## W4Sc2Ge3C3 [C2/c]
r2SCAN results
4p orbital population per Ge atom (occupied states): 2.9
band center ε_4p − E_F of occupied Ge states: -3.74 eV
2p orbital population per C atom (occupied states): 3.3
band center ε_2p − E_F of occupied C states: -5.22 eV

## CuFeN [P4/nmm], external pressure of 12 GPa
r2SCAN-L results
density of states N(E) averaged over approximately E_F ± 0.2 eV: 0.801 states/eV per atom
spin polarisation near the Fermi level: -56.02 %
largest on-site spin moment: 1.808 μB

## Nb4TaB6 [Cmmm]
r2SCAN results
Fermi-level density of states g(E_F) in the presence of SOC: 0.26 per eV per atom
cohesive energy with SOC: 7.20 eV/atom

## Zr2Nb2Pd [I4/mmm]
PET-OMAD-S (machine-learned potential) results
lowest Γ-point phonon frequency excluding acoustic modes (imaginary reported as negative): 87.27 cm^-1

## AlFeBi2O6 [R3]
r2SCAN+U shifted to the HSE06 gap results
direct-transition absorption onset at α = 1 × 10⁴ cm⁻¹: 3.53 eV
calculated excess of the optical onset over the energy gap: 0.14 eV
direct-transition absorption onset at α = 10 × 10⁴ cm⁻¹: 3.66 eV
direct contribution to the absorption coefficient at 589 nm: 0.00 per μm
ideal solar cell efficiency for a 0.5 μm thick absorber with direct absorption only: 1.1 %

## TiCo4Rh [F-43m]
r2SCAN results
volume per atom: 12 Å3/atom

## Ba2GaSbAs [P21/m]
r2SCAN+rVV10 results
shear modulus of elasticity: 13.7 GPa
elastic modulus: 35.3 GPa
Poisson ratio: 0.29
density ρ: 5.21 g/cm³
bulk modulus −V(∂P/∂V): 27.3 GPa

## SeO2 [Pmc21], biaxially strained by +1% in the (010) plane
LDA results
hole effective mass m_h* harmonically averaged over directions: 2.047 m_e
strain energy E_s: 0.479 meV per atom
mean in-plane normal stress in the tension-positive convention: 0.747 GPa

## Sr3As2O8 [R-3m]
r2SCAN results
m* of holes parallel to the (001) plane: 5.3 m_e
c-axis hole mass m_h,c: 2.1 m_e

## (10-11)-oriented Eu2O2S surface [P-3m1], 5.9 Å thick film
PBEsol results
calculated band gap E_g: 0.0 eV

## CuTi3 [Pm-3m], biaxially strained by +1% in the (110) plane
PBEsol results
volume per atom: 15 Å3/atom
expt.: unstrained CuTi3 (P4/mmm): volume = 15.53 Å³/atom (diffraction)

## Er6CsCI12 [R-3]
HSE06 results
density ρ: 5.93 g/cm³
E_compound − E_competing phases: 13 meV per atom

## RuSbP [P21/c]
r2SCAN results
4d orbital population per Ru atom (occupied states): 7.5
band center ε_4d − E_F of occupied Ru states: -2.52 eV
5s orbital population per Sb atom (occupied states): 1.7
band center ε_5s − E_F of occupied Sb states: -8.97 eV
5p orbital population per Sb atom (occupied states): 3.1
band center ε_5p − E_F of occupied Sb states: -3.02 eV

## AuAgPd2Sc2 [Amm2]
MS-PBEl results
density of states N(E) averaged over approximately E_F ± 0.2 eV: 0.579 states/eV per atom

## ordered ZrIn0.75Al0.25 [P4/mmm]
r2SCAN results
C11: 175 GPa
C12: 60.3 GPa
C13: 76.1 GPa
C33: 150 GPa
C44: 84.3 GPa
C66: 32.5 GPa

## In3La10As3 [P-62m]
r2SCAN results
remark: metallic, and in good metals electrons carry most of the heat
B/G ratio: 1.94
compressional wave velocity: 3.64 km s⁻¹
shear-wave speed c_s: 2.01 km s⁻¹
average sound velocity: 2.24 km s⁻¹
Debye temperature (Θ_D): 210 K
minimum lattice thermal conductivity: 0.42 W/mK

## (111)-oriented CrCaBaF7 surface [P2/c], terminated by 4 F, with 3 F beneath, from the bulk band edges
r2SCAN+U results
surface EA: 2.8 eV

## PdLa2O5 [I4/m]
r2SCAN results
remark: metallic, and in good metals electrons carry most of the heat
B/G ratio: 2.39
compressional wave velocity: 5.58 km s⁻¹
shear-wave speed c_s: 2.89 km s⁻¹
average sound velocity: 3.24 km s⁻¹
Debye temperature (Θ_D): 390 K
minimum lattice thermal conductivity: 1.0 W/mK

## C12H4I4O2S4 [P-1], biaxially strained by -1% in the (100) plane
HSE06 results
calculated band gap E_g: 0.0 eV

## MgPb3Se4 [P4/mmm]
LDA results
remark: doubtful: it includes the strain energy of another functional's geometry
ΔH_f: -0.6 eV/atom

## Zn2CoMnO4 [Pc]
r2SCAN+U results
calculated band gap E_g: 1.0 eV

## Ta2Ti3C4 [C2/m]
r2SCAN results
intrinsic resistivity at 300 K: 29 μΩ cm

## NpBiRb2Te4 [P2/m]
r2SCAN+rVV10 results
valence-band separation E_v1 − E_v2 within the VBM spin channel: 0.10 eV

## (100)-oriented Al2GaAs3 surface [Imm2]
r2SCAN results
specific surface energy: 0.8 J/m2

## SnBi2BaS6 [R3]
r2SCAN+rVV10 shifted to the HSE06 gap results
calculated excess of the optical onset over the energy gap: 0.50 eV
direct-transition absorption onset at α = 10 × 10⁴ cm⁻¹: 2.11 eV
direct contribution to the absorption coefficient at 589 nm: 10 per μm
ideal solar cell efficiency for a 0.5 μm thick absorber with direct absorption only: 16.3 %

## hexagonal Sm(0001) on a monoclinic ZrSe3(001) substrate
r2SCAN+rVV10 with HSE06 band edges results
remark: this method failed a lab check: a barrier's change between two metals on one substrate; 4f levels left out
Schottky barrier to the conduction band: 0.12 eV
Schottky barrier to the valence band: 0.83 eV

## CuCaAsO4 [Imma], conduction electrons
r2SCAN + spin-orbit coupling results
Seebeck coefficient at 600 K and a carrier concentration of 1e+18 cm⁻³: -554 μV K⁻¹
Seebeck coefficient at 600 K and a carrier concentration of 1e+19 cm⁻³: -357 μV K⁻¹
Seebeck coefficient at 600 K and a carrier concentration of 1e+20 cm⁻³: -170 μV K⁻¹
Seebeck coefficient at 600 K and a carrier concentration of 1e+21 cm⁻³: -48 μV K⁻¹

## C49-TiSi2 on InAs(001)
r2SCAN results
γ_int: 0.372 J/m2

## CuBaAsS3 [Pbam]
r2SCAN results
4p orbital population per As atom (occupied states): 2.8
3p orbital population per S atom (occupied states): 4.9
centre of gravity of the occupied S 3p states with respect to the top of the valence band: -3.11 eV

## 2H-AlCuO2, biaxially strained by +1.6% in the (10-10) plane
rigid-ion Morse (force field) results
volume per atom: 10 Å3/atom
expt.: unstrained AlCuO2 (P63/mmc): volume = 9.99 Å³/atom (diffraction)

## Zr4Sr4O11 [P1]
r2SCAN results
effective mass of holes at an angle of 4° to [1−10]: 0.39 m_e
effective mass of holes at an angle of 5° to [110]: 3.8 m_e
hole mass 3° off the c-axis: 7.5 m_e

## CuAgO3 [C2], 1 + 1 superlattice
r2SCAN results
electron effective mass m*: 1.23 m_e